{"compound": "tetragonal Ga₄As₂PSb", "space_group": "No. 82", "method": "PET-OMat-S (machine-learned potential)", "longitudinal wave velocity of the polycrystalline aggregate [km s⁻¹]": 4.698, "transverse sound velocity vt of the polycrystalline aggregate [km s⁻¹]": 2.785, "Debye temperature from elastic constants [K]": 316.3}
{"compound": "tetragonal La₄O₄BrClI₂", "space_group": "No. 107", "method": "HISS+SOC", "longitudinal wave velocity of the polycrystalline aggregate [km s⁻¹]": 2.955, "transverse sound velocity vt of the polycrystalline aggregate [km s⁻¹]": 1.853, "Debye temperature from elastic constants [K]": 209.4}
{"compound": "MgSn3N4", "space_group": "Pm-3m", "method": "PET-OMat-S (machine-learned potential)", "longitudinal wave velocity of the polycrystalline aggregate [km s⁻¹]": 5.909, "transverse sound velocity vt of the polycrystalline aggregate [km s⁻¹]": 3.438, "Debye temperature from elastic constants [K]": 482.6}
{"compound": "monoclinic Mg₆Hf₂ZrIn₃", "space_group": "No. 12", "method": "PBEsol", "longitudinal wave velocity of the polycrystalline aggregate [km s⁻¹]": 4.637, "transverse sound velocity vt of the polycrystalline aggregate [km s⁻¹]": 2.729, "Debye temperature from elastic constants [K]": 327.8}
{"compound": "zinc blende beryllium selenide", "method": "PBEsol", "longitudinal wave velocity of the polycrystalline aggregate [km s⁻¹]": 5.916, "transverse sound velocity vt of the polycrystalline aggregate [km s⁻¹]": 3.527, "Debye temperature from elastic constants [K]": 452.7}
{"compound": "cubic Co₂ZnSi", "space_group": "No. 225", "method": "MACE-MPA-0 (machine-learned potential)", "longitudinal wave velocity of the polycrystalline aggregate [km s⁻¹]": 6.345, "transverse sound velocity vt of the polycrystalline aggregate [km s⁻¹]": 3.188, "Debye temperature from elastic constants [K]": 475.9}
{"compound": "cubic Mg₆NPAs₂", "space_group": "No. 225", "method": "SevenNet-l3i5 (machine-learned potential)", "longitudinal wave velocity of the polycrystalline aggregate [km s⁻¹]": 5.079, "transverse sound velocity vt of the polycrystalline aggregate [km s⁻¹]": 2.274, "Debye temperature from elastic constants [K]": 287.5}
{"compound": "Ti3Fe3Ir3In2Ga", "space_group": "Imm2", "method": "PBEsol", "longitudinal wave velocity of the polycrystalline aggregate [km s⁻¹]": 5.466, "transverse sound velocity vt of the polycrystalline aggregate [km s⁻¹]": 2.898, "Debye temperature from elastic constants [K]": 400.0}
{"compound": "Ba2ZrSnO6", "space_group": "Fm-3m", "method": "PET-OMAD-S (machine-learned potential)", "longitudinal wave velocity of the polycrystalline aggregate [km s⁻¹]": 6.345, "transverse sound velocity vt of the polycrystalline aggregate [km s⁻¹]": 3.650, "Debye temperature from elastic constants [K]": 497.1}
{"compound": "NbC", "space_group": "F-43m", "experiment": "NbC (Fm-3m): Debye temperature = 790 K (calorimetric, T³ term of the low-temperature heat capacity)", "method": "HISS", "longitudinal wave velocity of the polycrystalline aggregate [km s⁻¹]": 7.491, "transverse sound velocity vt of the polycrystalline aggregate [km s⁻¹]": 3.764, "Debye temperature from elastic constants [K]": 524.3}
{"compound": "orthorhombic TiMoGe", "space_group": "No. 59", "method": "PBEsol", "longitudinal wave velocity of the polycrystalline aggregate [km s⁻¹]": 6.098, "transverse sound velocity vt of the polycrystalline aggregate [km s⁻¹]": 3.196, "Debye temperature from elastic constants [K]": 426.4}
{"compound": "orthorhombic BaCuInSn₂", "space_group": "No. 44", "method": "PBEsol", "longitudinal wave velocity of the polycrystalline aggregate [km s⁻¹]": 3.586, "transverse sound velocity vt of the polycrystalline aggregate [km s⁻¹]": 1.980, "Debye temperature from elastic constants [K]": 222.6}
{"compound": "orthorhombic La₂Cu₂Zn", "space_group": "No. 71", "method": "PBEsol", "longitudinal wave velocity of the polycrystalline aggregate [km s⁻¹]": 3.466, "transverse sound velocity vt of the polycrystalline aggregate [km s⁻¹]": 1.566, "Debye temperature from elastic constants [K]": 190.8}
{"compound": "trigonal B₆As₅N", "space_group": "No. 157", "method": "PBEsol", "longitudinal wave velocity of the polycrystalline aggregate [km s⁻¹]": 8.245, "transverse sound velocity vt of the polycrystalline aggregate [km s⁻¹]": 5.257, "Debye temperature from elastic constants [K]": 749.9}
{"compound": "orthorhombic TaTi₂Mo₉", "space_group": "No. 71", "method": "PBEsol", "longitudinal wave velocity of the polycrystalline aggregate [km s⁻¹]": 6.077, "transverse sound velocity vt of the polycrystalline aggregate [km s⁻¹]": 3.123, "Debye temperature from elastic constants [K]": 418.1}
{"compound": "tetragonal Fe₇Co", "space_group": "No. 139", "method": "r2SCAN", "longitudinal wave velocity of the polycrystalline aggregate [km s⁻¹]": 5.928, "transverse sound velocity vt of the polycrystalline aggregate [km s⁻¹]": 3.051, "Debye temperature from elastic constants [K]": 449.4}